formula  symmetry  case  lab value  method  remark  result
tetragonal Y2Pd3PtSi4  P-4m2, #115  -  -  DFT-r2SCAN  -  unscreened free-electron (Drude) plasma energy 4.96 eV; minimum principal-axis bare plasma energy ħω_p,min 4.05 eV; position of the lowest plasmon resonance 17.62 eV; plasmonic FOM (−Re ε/Im ε) at 633 nm 0.14; solar energy absorption of an opaque layer 42 %; daylight transmission at 10 nm thickness 35 %
orthorhombic AgCuAl  Ama2, #40  -  -  DFT-PBEsol  without LO-TO splitting  highest Γ-point phonon frequency 310 cm⁻¹
R3m MoS2(0001) on P42/mmc PtS(112)  -  -  -  r²SCAN+rVV10  -  ideal work of separation 0.39 J/m²; shortest distance across the interface 2.55 Å; interface dipole barrier -0.51 eV
tetragonal Sr2SH2  I4/mmm, #139  -  -  PET-MAD-S 1.6+D3(BJ) (machine-learned potential)  -  bulk modulus 51 GPa
rhombohedral lithium aluminum diselenide  R-3m, #166  -  LiAlSe2 (Pna21): band gap 3.6 eV (powder, optical band gap)  DFT-r2SCAN  -  calculated energy gap 2.05 eV
orthorhombic Freon 12  Fdd2, #43  -  -  rVV10  -  lowest optical phonon frequency at Γ (imaginary shown as negative) 19.49 cm⁻¹
rhombohedral Cu6Sn  R-3m, #166  -  -  DFT-HSE06  -  DOS near EF (about ±0.2 eV) 0.223 states/eV per atom
rhombohedral KBi(SO4)2  R32, #155  -  -  DFT-r2SCAN  -  formation energy relative to the convex hull 33 meV per atom; atomisation energy per atom 4.29 eV/atom; crystal density 4.20 g/cm³; energy of formation including the spin-orbit interaction -1.590 eV/atom
triclinic AsOF  P-1, #2  under 4 GPa  -  r²SCAN+D3(BJ)  -  calculated energy gap 4.35 eV
trigonal GaBP2  P3m1, #156  +1.6% biaxial strain parallel to (10-10)  -  sX-LDA  -  calculated minimum direct band gap 1.295 eV
Ba2PtTiO6  Fm-3m  at 600 K  -  DFT-r2SCAN  -  frequency below which phonons contribute 50% of κL 74 cm⁻¹; frequency below which phonons contribute 90% of κL 243 cm⁻¹
HfPdSn(110) on a SiC(110) (F-43m) substrate  -  -  -  r²SCAN+rVV10  -  ideal work of separation 3.07 J/m²; shortest distance across the interface 2.18 Å; interface dipole barrier -0.81 eV
tetragonal Ag2AuSb  P4/mmm, #123  -  -  DFT-r2SCAN  -  unscreened free-electron (Drude) plasma energy 7.70 eV; minimum principal-axis bare plasma energy ħω_p,min 7.09 eV; position of the lowest plasmon resonance 11.12 eV; plasmonic FOM (−Re ε/Im ε) at 633 nm 0.57; solar energy absorption of an opaque layer 28 %; daylight transmission at 10 nm thickness 25 %
BaFeSi4O10  P4/nmm  -  BaFeSi4O10 (P21212): volume 13.62 Å³/atom (diffraction)  r²SCAN+U  -  atomic volume 14.4 Å³ per atom
monoclinic CsLu5Se8  C2/m, #12  -  -  r²SCAN+rVV10 shifted to the HSE06 gap  -  refractive index at 589 nm at 13° to the c axis 2.55; refractive index n at 27° from [100] (λ = 589 nm) 2.63; index of refraction for b-polarized light (589 nm) 2.69
trigonal Mg2SeS  P3m1, #156  missing S atom  -  DD-RSH-CAM  -  (0/+2) charge transition level above the VBM 2.90 eV; (0/+2) charge transition level below the CBM 1.93 eV; (-1/0) charge transition level above the VBM 4.63 eV; (-1/0) charge transition level below the CBM 0.20 eV
pyrochlore calcium pyroniobate  -  Ru at the Ca position, sublattice concentration 1/8  -  DFT-HSE06  -  substitution energy E_sub 6.54 eV
CuAl2-type Zr2Fe  -  Fe 2p core level, reference: LaFePO, in space group 129  -  DFT-r2SCAN  -  Fermi-referenced EB 706.95 eV; shift in binding energy 0.15 eV; initial-state component of the XPS chemical shift 0.24 eV; final-state contribution to the core-level shift -0.09 eV
orthorhombic Na2Ra4W2O11  Amm2, #38  -  -  DFT-r2SCAN  -  mean atoms-in-molecules (AIM) basin volume for Na 8.5 Å³; mean atoms-in-molecules (AIM) basin volume for Ra 27.1 Å³; mean atoms-in-molecules (AIM) basin volume for W 9.4 Å³; mean atoms-in-molecules (AIM) basin volume for O 15.3 Å³
amorphous SbTeS (atomic ratio Sb:Te:S = 34:36:30)  -  -  -  r²SCAN+rVV10  a learned potential made the glass  mass per unit volume 5.089 g/cm³; Young's modulus of elasticity 20.150 GPa; mean coordination 2.507; mean bond distance 2.694 Å; formation energy -0.088 eV/atom
Hf5Si4  P41212  Zr substituting for Hf (6-fold site), 1 in 20  -  DFT-HSE06  -  substitution energy E_sub -0.18 eV
rhombohedral ZrSb(PO4)3  R3c, #161  -  -  DFT-HSE06  -  electronic contribution to the dielectric constant 2.67; index of refraction 1.64; birefringence 0.024; reflectivity below the band gap 0.058; electronic polarizability 20.9 Å³ per formula unit
tetragonal La4Mg3Zn  P4/mmm, #123  -  -  DFT-r2SCAN  -  absorption cross section per unit volume of a small sphere in water from 400 to 700 nm 20 μm²/μm³; absorption cross section per unit volume of a small sphere in water from 700 to 1350 nm 4.9 μm²/μm³
trigonal MnPtRhO6  P-31c, #163  -  -  DFT-r2SCAN  -  EFG Vzz (O) -12.3 ×10²¹ V/m²; EFG asymmetry parameter η at the O site 0.46; magnitude of the O quadrupole coupling constant 7.64 MHz; highest-frequency O NQR line 2.21 MHz